| Crystal | Symmetry | System | Method | Result | measured |
|---|---|---|---|---|---|
| yttrium platinum sulfide Y2Pt2S7 | Fd-3m | - | r²SCAN | shear modulus 50.8 GPa; Young's modulus 132 GPa; Poisson ratio 0.30; density 5.84 g/cm³; hydrostatic bulk modulus 109 GPa; universal anisotropy index 0.02 | - |
| copper tungsten oxide CuWO4 | P-1 | - | HSE | sizes of the largest moments within atomic spheres (Cu) 0.75 μB | ordered moment = 0.67 μB (triclinic cuproscheelite, for Cu) |
| Sb1 Sc2 Te1(11-20) surface | R3m | 8.1 Å film | LDA | work function 4.07 eV | - |
| Al2 Ga1 Hf3 Ni1 Pd2 | Amm2 | - | r²SCAN | volume 16.6 Å³ per atom | - |
| Ta-Ru compound Ta15Ru | Pm-3m | - | r²SCAN | states at the Fermi level 1.11 per eV per atom | - |
| ordered In0.5Ga0.5N | I-42d | - | r²SCAN | hole mass (in the ab plane) 0.96 m_e; hole mass (along c) 0.90 m_e | - |
| cesium zinc plutonium selenide CsZnPuSe3 | Cmcm | - | HSE | computed least direct gap 2.26 eV | - |
| bismuth cobalt manganese oxide Bi2CoMnO6 | C2/c | - | r2SCAN+U | bulk modulus 131 GPa | - |
| rubidium hafnium sulfide Rb2HfS4 | Pbca | (0 2 1) surface plane | r2SCAN+rVV10 | surface energy 0.35 J/m² | - |
| Ca-Ir-In-Sn compound CaIrInSn | Cmc21 | at 2 GPa | r²SCAN | computed band gap 0.00 eV | - |
| Si4H11NO2Te | Pmn21 | - | rev-vdW-DF2 | computed smallest direct gap 2.834 eV | - |
| MgWN2 | R3m | - | r2SCAN+rVV10 | bulk modulus 279 GPa | - |
| 2H-NbSe2 | - | bands: r2scan | constrained RPA (on r2SCAN's bands without spin) | repulsion U in the frontier d bands by constrained RPA 1.6 eV; Hund's coupling J in the frontier d bands by constrained RPA 0.20 eV; ratio U/W of the frontier d bands by constrained RPA 0.29; ratio of the cost of moving an electron between two ions to its orbitals' spread by hopping 0.31 | - |
| Sr-Ag-In compound Sr5AgIn4 | P4/mmm | - | r²SCAN | bulk modulus 31 GPa | - |
| Cd7 Cr1 Cu16 S16 Sn8 Te16(0 0 1) surface | Fmm2 | - | r2SCAN+rVV10 | surface energy 0.51 J/m² | - |
| nickel palladium thallium hydride NiPd11Tl4H3 | Pmmm | - | r2SCAN+DMFT at 600 K with a fixed double counting | magnetic ions' share of the states at the poorer edge of the gap by DMFT, taken as 0 if there is no gap or a wide band sets it 0.00 % | - |
| ordered Hg0.75Zn0.25S | I-42m | - | DD-r2SCANH with spin-orbit coupling | computed band gap 1.00 eV | - |
| magnesium chromium niobium oxide Mg2CrNb2O8 | C2/c | - | r2SCAN+U | mean Bader charge (Mg) 1.75 e; mean Bader charge (Cr) 1.64 e; mean Bader charge (Nb) 2.81 e; mean Bader charge (O) -1.35 e | - |
| calcium lead oxide CaPbO3 | Pnma | - | HSE | computed band gap 1.71 eV | - |
| Cu1 Sb1 Te1 | Pnma | - | PET-OMat-S (machine-learned potential) | formation energy -0.05 eV per atom | - |
| Fe-Pt-Cu compound FePt2Cu | Pmmm | - | r²SCAN | magnetisation 0.86 T; spin polarisation at Fermi level -40 % | - |
| TiC(100)/BaCeO3(010) interface | - | - | r2SCAN+rVV10 | shortest distance across 2.02 Å; interface dipole 2.35 eV | - |
| MnSnTeO6 | P321 | - | r2SCAN+U and HSE06 | strongest infrared line 462 cm-1; strongest infrared line's intensity 993 km/mol; total infrared intensity 6014 km/mol; highest polar longitudinal frequency 763 cm-1 | - |
| Ag1 Al1 Cr1 Ta1 V1 W1 | P4/nmm | - | r²SCAN | formation energy -0.07 eV per atom | - |